Experimental results

In the laboratory, DyBi (NaCl type, Fm-3m, Z = 4) shows a unit cell volume of 244 Å³.
According to lab measurements, SnO2 (P42/mnm, Z = 2, diffraction) has a unit cell volume of 71.51 Å³.
According to lab measurements, TiNiSn (AgAsMg type, F-43m, Z = 4, powder) has a unit cell volume of 209.7 Å³.
In the laboratory, YRu4P12 (Im-3, Z = 2) shows a unit cell volume of 517.7 Å³.